First-principles data

- SnPbMg2SeTe3 (Pm): r²SCAN50+SOC calculated bandgap energy 3.13 eV
- cubic MnRhCoAl intermetallic (F-43m, #216): r²SCAN+rVV10 volume per atom 12.5 Å3/atom
- Cr3Si-type Mo3Al: LAK volume per atom 15.7 Å3/atom
- rhombohedral Sr7Zr(BO3)6 (R-3, #148), La_Sr, position 3a, x/a = 0, y/b = 0, z/c = 0: r²SCAN with HSE06 band edges (remark: further charges may be stable) unpaired-spin count for q = +1 0.00, unpaired-spin count for q = 0 1
- orthorhombic Bi4O4Se3 (Amm2, #38), hole-type charge carriers: HSE06+SOC thermoelectric power (TEP) at 600 K with doping of 1e+18 per cubic centimetre 566 μV/K, thermoelectric power (TEP) at 600 K with doping of 1e+19 per cubic centimetre 374 μV/K, thermoelectric power (TEP) at 600 K with doping of 1e+20 per cubic centimetre 178 μV/K
- orthorhombic Sr3Pd4Bi4 intermetallic (Immm, #71): r²SCAN+rVV10 ⟨V_Bader⟩(Sr) 20.6 Å³, ⟨V_Bader⟩(Pd) 26.0 Å³, ⟨V_Bader⟩(Bi) 33.0 Å³
- RbK2Tl3Cl6 (C2/m): r²SCAN+rVV10 electron effective mass m_e* at 21° to [10−1] 0.65 mₑ, electron effective mass perpendicular to that direction 0.45 mₑ
- hexagonal KZnBe3F9 (potassium zinc beryllium fluoride) (P-6c2, #188): r²SCAN √⟨u²⟩ per Cartesian component for K at 298 K 0.158 Å, √⟨u²⟩ per Cartesian component for Zn at 298 K 0.101 Å, √⟨u²⟩ per Cartesian component for Be at 298 K 0.102 Å, √⟨u²⟩ per Cartesian component for F at 298 K 0.135 Å
- monoclinic K3ScTe3 (potassium scandium telluride) (C2/m, #12): r²SCAN+rVV10 shifted to the HSE06 gap long-wavelength index of refraction 2.07, ε_∞ 4.26, refractive index at a wavelength of 589 nm 2.22, Δn (long-wavelength limit) 0.106, birefringence (λ = 589 nm) 0.150, direct optical absorption onset E_onset at 1 μm⁻¹ 3.14 eV
- orthorhombic CsLiCu2Br4 (cesium lithium copper bromide) (I222, #23): r²SCAN m_h* (harmonic average over directions) 1.749 mₑ
- orthorhombic Sr2BiInS5 (strontium bismuth indium sulfide) (Cmc21, #36): HSE calculated direct gap E_g^dir 2.73 eV, calculated E_g^SOC 2.00 eV, calculated lowest direct bandgap including spin-orbit interaction 2.40 eV
- monoclinic Al4SiO8 (C2/m, #12), P_Si, at the defect's most favorable μ limit: r²SCAN with HSE06 band edges defect formation energy E^f for a mid-gap Fermi level 1.61 eV
- PrCuS2(001) on SrZn2As2(0001): r²SCAN+rVV10 with HSE06 band edges (remark: 4f levels left out) valence band offset (PrCuS2 relative to SrZn2As2) -0.93 eV, conduction band offset (PrCuS2 relative to SrZn2As2) 0.04 eV
- orthorhombic Na2SiS3 (Cmc21, #36): r²SCAN+rVV10 bulk modulus B_0 34 GPa
- EuI2 (Pnma): r²SCAN+rVV10 highest phonon frequency ω_max 129 1/cm, highest zone-centre LO frequency 129 1/cm, average phonon frequency 75 1/cm, Θ_D from the first moment of the phonon DOS 144 K, maximum phonon gap 0 1/cm, zero-point vibrational energy 14.0 meV atom⁻¹
- cubic Fe7Ni16B6 (iron nickel boride) (F-43m, #216): r²SCAN crystal density 8.13 g/cm^3, cohesion energy 5.13 eV per atom, density of states at the Fermi energy 0.741 per eV per atom
- 8H-SiC, -1.5% uniaxial strain parallel to [1-100]: LDA volume per atom 10.1 Å3/atom [experiment: unstrained SiC (8-layer polytype, P63mc): volume 10.34 Å³/atom (diffraction)]
- cubic ZrB12 (zirconium boride) (Fm-3m, #225), (100) surface plane, outermost layer 4 B, subsurface 4 B and, on the other side, outermost layer ZrB4, subsurface 4 B: r²SCAN mean surface energy γ 2.63 J m-2, mean direction-averaged surface stress (tensile positive) 2.1 N/m
- triclinic C14H16CuF6N8O6S2 (P-1, #2): r²SCAN+rVV10 average F Bader charge -0.68 e
- orthorhombic SrY2O4 (strontium yttrium oxide) (Cmcm, #63), Sr_Y: r²SCAN with HSE06 band edges (remark: further charges may be stable) ε(0/-1) − E_v 1.07 eV, E_c − ε(0/-1) 3.62 eV
- monoclinic La8Cu2Al intermetallic (C2/m, #12): r²SCAN La 5d PDOS at E_F (states/eV/La atom) 0.75, La 4f PDOS at E_F (states/eV/La atom) 0.091, Cu 3d PDOS at E_F (states/eV/Cu atom) 0.077, Al 3p PDOS at E_F (states/eV/Al atom) 0.31
- cubic CoNiZnGa intermetallic (F-43m, #216): r²SCAN colour parameter L* 79, CIE 1976 a* coordinate 4, b* 10, metric chroma C*_ab 11
- triclinic La2MgMoO6 (lanthanum magnesium molybdenum oxide) (P-1, #2): r²SCAN+U elastic constant C45 2.2 GPa, elastic constant C46 -11.8 GPa, elastic constant C56 13.8 GPa
- triclinic C20H24Cl4N6Zn2 (P-1, #2): r²SCAN+rVV10 hole effective mass m_h* at 12° to the [110] axis 3.4 mₑ, hole effective mass m_h* at 21° to the [1−10] axis 7.8 mₑ, hole effective mass at 9 degrees from the crystallographic c direction 14 mₑ
- trigonal NiCrCl6 (nickel chromium chloride) (P-31m, #162): r²SCAN+U+rVV10 formation energy from the elements -0.98 eV per atom
- trigonal Ta2CSeS (P3m1, #156): r²SCAN+rVV10 ε_2^inter(3 eV) 10, ε_2^inter(5 eV) 9.4
- tetragonal ScZrBi intermetallic (I4/mmm, #139): r²SCAN, intrinsic part, bands filled at 300 K SHC for spin along the spin-current direction (r2SCAN) 69 ħ/e S/cm, spin Hall conductivity σ_SH from the r2SCAN meta-GGA 21 ħ/e S/cm
- orthorhombic Ag2S3 (silver sulfide) (Fdd2, #43): HSE06+SOC intrinsic Seebeck coefficient at 900 K with DOS scattering 766 μV/K
- La7Zn3 (C2/m): r²SCAN (remark: metallic, and in good metals electrons carry most of the heat) Pugh's ductility index (B/G) 2.26, longitudinal wave velocity 2.96 km s⁻¹, transverse elastic wave velocity v_t 1.56 km s⁻¹, mean acoustic wave velocity 1.75 km s⁻¹, Debye temperature 167 K, κ_L,min 0.35 W/m-K
- thortveitite-type In2Ge2O7: G0W0@r²SCAN calculated E_g,dir − E_g (G0W0, no excitonic effects) 0.00 eV
- tetragonal Y5SnSe4 (yttrium tin selenide) (I4/m, #87), I_Se, 1 of 12 replaced: r²SCAN substitution energy E_sub 2.37 eV
- GaAlAsSb (Pmc21), +0.5% biaxial strain in the (100) plane: r²SCAN lowest q = 0 optical phonon frequency ν_opt (minus sign if imaginary) 54.53 1/cm